First-principles data

According to r²SCAN, VSbO4 in C2/c has a cell volume per atom of 13.2 Å3/atom.
At the r²SCAN level, F₁₂RbRh₃Tl₂ in R3̄m, #166 shows a cell volume per atom of 16.2 Å3/atom.
At the PBEsol level, FeGa in Pm3̄m, #221 shows a cell volume per atom of 11.8 Å3/atom. In the lab, FeGa (R-3m) shows a volume of 13.33 Å³/atom (diffraction).
At the vdW-DF3-opt1 level, GePb₂Te₃ in P3̄m1, #164 (under an applied pressure of 6 GPa) shows a cell volume per atom of 28.2 Å3/atom.